Crystal; Space group; System; lab value; Functional; Remark; Result
Ag3 Ba3 In1; Cmcm, #63; -; -; r²SCAN; -; "mean Bader charge on barium atoms 1.11 e; mean Bader charge on silver atoms -0.86 e; mean Bader charge on indium atoms -0.74 e"
Fe1 Zr2; Pnma, #62; -; -; r²SCAN; -; "4d orbital population per Zr atom (occupied states) 3.2; centroid of the occupied Zr 4d PDOS (E_F = 0) -1.70 eV; 3d orbital population per Fe atom (occupied states) 6.8; centroid of the occupied Fe 3d PDOS (E_F = 0) -1.91 eV"
Ag2 Pd9 Pt1; P4/mmm, #123; -; -; r²SCAN; -; volume per atom 15.3 Å³ per atom
Si2 Sr1; P-3m1, #164; -; -; G0W0@r²SCAN; -; "G0W0 quasiparticle lifetime of electrons 2 eV above the Fermi level 7.8 fs; G0W0 electron inelastic mean free path at 2 eV 4.8 nm; G0W0 electron inelastic mean free path at 5 eV 1.8 nm; hot-hole lifetime at 2 eV (G0W0) 5.7 fs; hole λ_inel (2 eV, G₀W₀) 3.0 nm"
ε-Fe2O3; -; -; -; r²SCAN+U; -; "mean phonon frequency ⟨ω⟩ for Fe atoms 252 cm⁻¹; mean phonon frequency ⟨ω⟩ for O atoms 436 cm⁻¹"
Nb1 Sb2 Sn2 Ti1; P4mm, #99; -; -; r²SCAN; -; "absolute value of eQV_zz/h at the niobium nucleus 60.3 MHz; highest nuclear quadrupole resonance frequency of niobium 10.1 MHz; tin electric field gradient (V_zz) -15.6 ×10²¹ V/m²; Sn quadrupolar asymmetry parameter η_Q 0.00"
Cu2 Y3; P4/mbm, #127; -; -; r²SCAN; -; "average Bader volume of Y 20.8 Å3; average Bader volume of Cu 27.8 Å3"
Ca8 Co1 Nb8 Ni1 O24; P-1, #2; spin-restricted; -; r²SCAN; -; formation energy per atom -2.77 eV per atom
B2 Li2 Na2 O5; Cmcm, #63; (110) slab, top layer half a plane of Na, then Na, from the bulk band edges; -; HSE06; -; valence band maximum below the vacuum level 5.44 eV
C8H8O4Zn; P-1, #2; -; -; r²SCAN+rVV10; -; "layer height h from lowest to highest nucleus 12.26 angstrom; interlayer distance in the bulk crystal 12.36 angstrom; nearest atom-pair distance across the interlayer gap 2.16 angstrom"
sulvanite (Cu3VS4); -; -; -; r²SCAN + SOC; The undoped crystal's own electrons and holes change the coefficient by 10 μV/K or more up to 10¹⁸ per cm³ at 900 K, and the second set's often at heavier doping and lower temperature too. Those values hang on the gap, and on giving electrons and holes the same relaxation time. r2SCAN usually makes a gap too narrow. HSE06 gives these bands a gap of 2.01 eV; "Seebeck coefficient S (undoped, DOS scattering, 600 K) 894 uV/K; Seebeck coefficient S (undoped, DOS scattering, 900 K) 633 uV/K"
Cu1 Gd2 O4; I4/mmm, #139; -; -; r²SCAN+U; -; total magnetic moment per atom 0.00 μ_B/atom
C3 Cr2 V2; C2/m, #12; -; -; r²SCAN; without LO-TO splitting; highest phonon wavenumber at q = 0 (without LO–TO splitting) 731 cm⁻¹
Ba3Mn4Zn3As4Te4; I-4m2; -; -; HSE06; -; theoretical band gap 1.20 eV
Ba2NiAuAs2; P-6m2; -; -; r²SCAN+rVV10; -; "N_5d(E_F) of Ba in states/(eV·Ba atom) 0.15; N_3d(E_F) of Ni in states/(eV·Ni atom) 1.24; N_5d(E_F) of Au in states/(eV·Au atom) 0.062; N_4s(E_F) of As in states/(eV·As atom) 0.011; N_4p(E_F) of As in states/(eV·As atom) 0.34"
ZrPtAuIn; F-43m; -; -; r²SCAN; -; "5s orbital population per In atom (occupied states) 1.2; centroid of the occupied In 5s PDOS (E_F = 0) -6.63 eV; 5p orbital population per In atom (occupied states) 2.5; centroid of the occupied In 5p PDOS (E_F = 0) -3.69 eV"
Sr8N4S; F-43m; (100) surface, ending in 2 Sr over 2 N; -; r²SCAN+rVV10; -; electron work function 2.57 eV
Ga4 S1 Se2 Te3; P1, #1; -; -; BEEF-vdW; -; volume per atom 29.7 Å³ per atom
Fe4 Si2 Y1; Pnnm, #58; -; -; r²SCAN; -; total magnetic moment per atom 1.31 μ_B/atom
Al1 Fe4 Ir2 Si1; P-4m2, #115; -; -; r²SCAN; -; "imaginary part of the dielectric constant due to interband transitions at 0.5 eV 35; imaginary part of the dielectric constant due to interband transitions at 0.75 eV 19; imaginary part of the dielectric constant due to interband transitions at 1 eV 18; imaginary part of the dielectric constant due to interband transitions at 1.25 eV 21; imaginary part of the dielectric constant due to interband transitions at 1.5 eV 19; imaginary part of the dielectric constant due to interband transitions at 2 eV 32"
Li2 O1; P42/mnm, #136; (001) slab, thickness t = 9.2 Å; bulk Li2 O1 (Fm-3m): band gap 8.0 eV; HISS; -; theoretical band gap 5.11 eV
Bi2(SeO3)3; P21/c; neutral O vacancy, site 4e at 0.41 0.56 0.34, O-rich; -; r²SCAN; -; defect formation enthalpy ΔH_f 2.17 eV
Ba2 La1 O6 Pu1; P21/c, #14; -; -; HSE06; -; theoretical smallest direct band-gap energy E_g,dir 3.24 eV
2H-VSe2; P63/mmc, #194; -; -; r²SCAN+rVV10; -; lowest zone-centre optic mode frequency (negative when imaginary) 23.14 cm⁻¹